r2SCAN run on FeN (space group No. 216) finished: volume per atom = 11 A^3/atom; vs experiment: volume = 9.99 Å³/atom (diffraction)